Calculations on monoclinic K2La2US6 (No. 12) with r2SCAN+rVV10 shifted to the HSE06 gap yield an energy at which direct absorption first reaches 1 per micrometre of 3.54 eV, a calculated absorption onset relative to the band gap of 0.73 eV, an energy at which direct absorption first reaches 10 per micrometre of 4.53 eV, a direct optical absorption coefficient α at λ = 589 nm of 0.00 per μm and an ideal PCE at 0.5 μm absorber thickness (direct transitions only) of 2.4 %.

With r2SCAN, we obtain for the La-Ga-Sn compound La$_{6}$GaSn (P4/mmm, No. 123) a saturation magnetisation μ_0M_s of 0.052 T and a spin polarisation P(E$_{F}$) of 2 %.

With r2SCAN, we obtain for YSc2MgIn4 (R-3m) a bare Drude plasma energy of 3.94 eV, a minimum unscreened plasma energy over polarizations of 3.86 eV, an energy of the lowest-lying plasmon of 12.37 eV, a −ε$_{1}$/ε$_{2}$ at 633 nm of 0.14, a percentage of solar radiation absorbed by an opaque slab of 38 % and a visible light transmittance of a 10 nm film of 21 %.

With r2SCAN, we obtain for the Hf-Cu-Ga compound Hf$_{3}$Cu$_{4}$Ga$_{2}$ (C2/m, No. 12) an ε$_{2}$ at 3 eV excluding the intraband (Drude) term of 11 and an ε$_{2}$ at 5 eV excluding the intraband (Drude) term of 11.

Calculations on MgAuSb (magnesium gold antimonide) (F$\bar{4}$3m, No. 216) (+2% (001) biaxial strain) with HSEsol yield a calculated E$_{g}$ of 0.00 eV.

Calculations on spinel CuRh$_{2}$Se$_{4}$ with r2SCAN yield a shortest Cu–Se bond length of 2.39 Å and a shortest Rh–Se bond length of 2.49 Å.

Calculations on LiGeSbO$_{5}$ (C2/c, No. 15) with HSE06 yield a calculated smallest direct band-gap energy E$_{g}$,dir of 4.39 eV, a calculated fundamental gap including spin–orbit effects of 4.39 eV and a calculated minimum direct band gap with spin-orbit coupling of 4.39 eV.

With r2SCAN+rVV10 shifted to the HSE06 gap, we obtain for Cs4K3NaBr8 (R-3m) an energy at which direct absorption first reaches 1 per micrometre of 5.44 eV, a calculated absorption onset relative to the band gap of 0.04 eV, an energy at which direct absorption first reaches 10 per micrometre of 6.23 eV, a direct optical absorption coefficient α at λ = 589 nm of 0.00 per μm and an ideal PCE at 0.5 μm absorber thickness (direct transitions only) of 0.0 %.

Calculations on Cs$_{2}$K$_{3}$CuSb$_{2}$ (cesium potassium copper antimonide) (R$\bar{3}$m, No. 166) with HSE06 yield a calculated E$_{g}$ of 1.73 eV.

With GFN1-xTB (tight binding), we obtain for 1T-NbSe$_{2}$ (P$\bar{3}$m1, No. 164) (uniaxial strain ε = +2.4% along [11$\bar{2}$0]) a V/N of 17.5 Å³/atom. Experiment gives unstrained NbSe2 (P-6m2) a volume of 21.56 Å³/atom (diffraction).

Calculations on the Mo-Fe-Co-Ir compound Mo$_{2}$FeCoIr$_{4}$ (Pmmm, No. 47) (SL with (m, n) = (1, 1)) with WC yield a near-Fermi-level density of states (DOS, window half-width ≈ 0.4 eV) of 0.883 states/eV per atom.

Calculations on the Sr-Ca-Ir-Zn compound SrCaIrZn (R3m, No. 160) with r2SCAN+rVV10 yield an ε$_{2}$ at 0.5 eV excluding the intraband (Drude) term of 19, an ε$_{2}$ at 0.75 eV excluding the intraband (Drude) term of 25, an ε$_{2}$ at 1 eV excluding the intraband (Drude) term of 22, an ε$_{2}$ at 1.25 eV excluding the intraband (Drude) term of 18, an ε$_{2}$ at 1.5 eV excluding the intraband (Drude) term of 13 and an ε$_{2}$ at 2 eV excluding the intraband (Drude) term of 11.

With r2SCAN with spin–orbit coupling, we obtain for p-type carriers in Zr$_{2}$Ru$_{3}$Sb$_{2}$ (zirconium ruthenium antimonide) (R3m, No. 160) (remark: The undoped crystal's own electrons and holes change the coefficient by 10 μV/K or more up to 10¹⁸ per cm³ at 600 K and up to 10¹⁹ at 900 K, and the second set's often at heavier doping and lower temperature too. Those values hang on the gap, and on giving electrons and holes the same relaxation time. HSE06 gives these bands a gap of 1.15 eV) a S at carrier concentration 1e+18 cm⁻³ and T = 300 K of 452 uV/K, a S at carrier concentration 1e+19 cm⁻³ and T = 300 K of 261 uV/K, a S at carrier concentration 1e+20 cm⁻³ and T = 300 K of 113 uV/K and a S at carrier concentration 1e+21 cm⁻³ and T = 300 K of 36 uV/K.

Calculations on the Eu-Pt-Ag compound EuPt$_{4}$Ag (F$\bar{4}$3m, No. 216) with r2SCAN yield a density of states at the Fermi level of 0.94 per eV per atom.

With HSE06, we obtain for UAl2 (Fd-3m) (+2% uniaxial strain along [001]) a calculated E$_{g}$ of 0.00 eV. Measurements on unstrained UAl2 (Fd-3m) find a band gap of 0 eV (a metal, no gap).

With r2SCAN, we obtain for ZrGa$_{2}$Ge (zirconium gallium germanide) (I$\bar{4}$m2, No. 119) a shear modulus of 67 GPa and an elastic modulus of 167 GPa.

Calculations on inverse Heusler Ti$_{2}$CoGe with SevenNet-0 (machine-learned potential) yield a lowest zone-centre optic mode frequency (negative when imaginary) of 17.31 cm^-1.

With HSE06, we obtain for a carbon dopant on a silicon site complexed with a phosphorus dopant on a silicon site in beta-Si$_{3}$N$_{4}$ (P6$_{3}$/m, No. 176) (remark: C_Si–P_Si(-5) can rearrange into a lower defect; C_Si–P_Si(-5) has rearranged away from the named sites; the host may rearrange around C_Si–P_Si(-5); C_Si–P_Si(-5) may not be converged; some electrons of C_Si–P_Si(-5) may be the host's own; shallow levels aren't counted) a lowest charge at which the defect is stable of -5 e.

With LDA (VWN), we obtain for the Sc-Au-In compound Sc$_{4}$Au$_{3}$In (R$\bar{3}$m, No. 166) a near-Fermi-level density of states (DOS, window half-width ≈ 0.2 eV) of 0.863 states/eV per atom.

Calculations on TiPd4Zn3 (I4/mmm) with r2SCAN yield a B$_{0}$ of 164 GPa.

Calculations on the Zr-Rh-Pt-Cu compound ZrRhPtCu (Pmmm, No. 47) with r2SCAN yield a C$_{11}$ of 304 GPa, a C$_{12}$ of 156 GPa, a C$_{13}$ of 171 GPa, a C$_{22}$ of 284 GPa, a C$_{23}$ of 153 GPa and a C$_{33}$ of 293 GPa.

With r2SCAN+U, we obtain for Li$_{2}$FeVO$_{4}$ (lithium iron vanadium oxide) (I$\bar{4}$m2, No. 119) a B$_{0}$ of 142 GPa.

Calculations on SrMg2As2 (Pnma) with HSE06 with spin-orbit coupling where it matters, averaged at 300 K, over all directions yield an avg. m$_{h}$* at the HSE06 level of 0.88 m₀.

Calculations on ScPtRh2 (No. 123) (at 10 GPa) with PET-OMat-S (machine-learned potential) yield a lowest zone-centre optic mode frequency (negative when imaginary) of 151.9 cm^-1.